Simulation summary

- MgTi2Tc (Fm-3m): DFT-r2SCAN formation energy from the elements -0.1 eV atom⁻¹
- 3R-MoSSe (R3m), -1% biaxial strain in the (0001) plane: HSE06@PBE calculated Eg 1.1 eV [experiment: MoSSe (P3m1): band gap = 1.96 eV (film, 1 layer, 13 K, scanning tunnelling spectroscopy)]
- niningerite (MgS), under biaxial strain of +2% in the (001) plane, other dimensions fixed: RPBE calculated Eg 2.7 eV
- Hg3SeTe2 (11-20) (P3m1), d_slab = 4.5 Å: DFT-PBEsol avg. NN distance rNN 2.671 Å, vertical distance between the film's topmost and bottommost nuclei 2.946 Å, minimum interatomic distance 2.579 Å